Calculated properties

compound	space group	case	method	remark	result	measured
Rh5RuLa8	#82	recoil-free γ-ray resonance absorption by ruthenium-99	r²SCAN	-	isomer shift (IS) at the Ru site relative to Ru metal 0.18 mm/s; signed quadrupole coupling constant (QCC) of Ru -0.82 mm/s; ruthenium electric field gradient (Vzz) -10.6 ×10²¹ V/m²; asymmetry parameter of the electric field gradient at Ru 0.00	-
VO(PO4)	C2/c	-	r²SCAN	-	formation energy relative to the convex hull 74 meV atom⁻¹; cohesive energy (E_coh) 5.54 eV per atom; calculated density 3.43 g/cm3	-
clinopyroxene NiCaGe2O6	-	at 300 K	r2SCAN+U	-	wavenumber below which modes carry 50% of the heat in a polycrystal with 100 nm grains 88 cm⁻¹; wavenumber below which modes carry 90% of the heat in a polycrystal with 100 nm grains 231 cm⁻¹	-
CsClF4	#140	-	r²SCAN	-	⟨q_Bader⟩(Cs) 0.96 e; ⟨q_Bader⟩(Cl) 1.22 e; ⟨q_Bader⟩(F) -0.54 e	-
c-Hf3N4	-	-1.5% biaxial strain in the (110) plane	HSE	-	calculated density 13.33 g/cm3; mean nearest-neighbour distance 2.179 Å; shortest bond length from Hf to its first coordination sphere 2.172 Å; largest Hf–ligand distance in the first coordination shell 2.509 Å; out-of-plane strain normal to (110) 1.238 %	unstrained Hf3N4 (cubic (c-Hf3N4), I-43d): density = 13.06 g/cm³
ZrCdF6	#225	hole carriers	HSE06+SOC	-	thermopower at 300 K for a doping level of 1e+18 cm⁻³ 748 μV K⁻¹; thermopower at 300 K for a doping level of 1e+19 cm⁻³ 550 μV K⁻¹; thermopower at 300 K for a doping level of 1e+20 cm⁻³ 352 μV K⁻¹; thermopower at 300 K for a doping level of 1e+21 cm⁻³ 157 μV K⁻¹	-
Y on InP(001)	-	-	r2SCAN with HSE06 band edges	this method failed a lab check: a barrier's change between two contacts on one III–V crystal; this method failed a lab check: a barrier's change between two nitrides or other such compounds on Si or Ge	n-SBH -0.0648 eV; p-SBH 1.40 eV	-
SnRh2SrSb	#129	-	r²SCAN	-	density of states at the Fermi level 0.72 per eV per atom	-
Sm2SiO4Se	#57	-	r²SCAN	-	√⟨u_a²⟩ of Sm at 298 K 0.071 Å; rms displacement of Sm along the b axis at 298 K 0.071 Å; r.m.s. amplitude of thermal vibration of Sm along the c-axis at T = 298 K 0.083 Å; √⟨u_a²⟩ of Si at 298 K 0.058 Å; rms displacement of Si along the b axis at 298 K 0.063 Å; r.m.s. amplitude of thermal vibration of Si along the c-axis at T = 298 K 0.062 Å	-
C32H22CuN8O4S4	#1	-	r2SCAN+rVV10 shifted to the HSE06 gap	-	static refractive index n(0) 1.96; high-frequency relative permittivity 3.85; RI at 589 nm 2.07; long-wavelength refractive-index anisotropy 0.425; double refraction for 589 nm light 0.532; threshold energy for direct absorption of 1 per micrometer 1.70 eV	-
(110) Zr2YN3 surface	#139	-	r²SCAN	on (110), O next to Y, H to N	dissociative chemisorption energy of H2O with fragments on neighbouring sites at the r²SCAN level -1.16 eV	-
Co4Au5	I4/mmm	(301) surface	r²SCAN	-	surface energy per unit area 1.1 J/m²	-
Zn2Rh2La3Si4	#71	-	r²SCAN	-	nearest-neighbour Rh–Si distance 2.41 Å; nearest-neighbour Zn–Si distance 2.57 Å; nearest-neighbour La–Si distance 3.19 Å; nearest-neighbour La–Rh distance 3.21 Å	-
AlCu2Ti	#225	-2.4% biaxial strain in the (111) plane	EAM (force field)	-	average volume per atom 14 Å³ per atom	unstrained AlCu2Ti (Fm-3m): volume = 13.66 Å³/atom (diffraction)
(11-2) OsScPb2O6 surface	#12	-	r²SCAN	-	surface energy per unit area 1.1 J/m²	-
HfSc3Tl3Te8	#166	-	r2SCAN+rVV10	-	nearest-neighbour Hf–Te distance 2.92 Å; nearest-neighbour Sc–Te distance 2.92 Å; nearest-neighbour Tl–Te distance 3.39 Å	-
Heusler InPd2Sc	-	-	r²SCAN	-	In 5p orbital occupancy per atom 2.4; indium 5p band centre (filled states only, Fermi level at zero) -2.94 eV	-
CaMg2Au4	I4/mmm	-	r²SCAN	-	CIE 1976 lightness 86; color coordinate a* -6; yellowness (b*) 0.00; C* 6	-
LaYO2CN2	#156	-	r²SCAN	-	elastic stiffness constant C11 166 GPa; elastic stiffness constant C12 86.4 GPa; elastic stiffness constant C13 82.8 GPa; elastic stiffness constant C33 206 GPa; elastic stiffness constant C44 7.4 GPa; elastic stiffness constant C14 -3.2 GPa	-
non-crystalline Si0.7Y0.3OxNy (N/(N+O) = 0.31)	-	-	r2SCAN with HSE06's shift	a learned potential made the glass	theoretical Tauc gap 4.92 eV; refractive index at a wavelength of 633 nm 1.834	-
Ga12Co6La	#166	-	r²SCAN	-	E_form -0.2 eV per atom	-
HfZrO4	Pc	Ta on Hf's site next to interstitial H, an ordered alloy	r²SCAN	-	charge-state transition level (0/2+) referenced to the VBM 2.97 eV; charge-state transition level (−/0) referenced to the VBM 4.02 eV; charge-state transition level (2−/−) referenced to the VBM 4.08 eV	-
Sb3AsS6	#26	-	HSE06+SOC	-	intrinsic thermopower at 900 K -490 μV K⁻¹	-
MnRu2Se5	P21	-	r²SCAN	-	theoretical direct gap Eg^dir 0.61 eV	-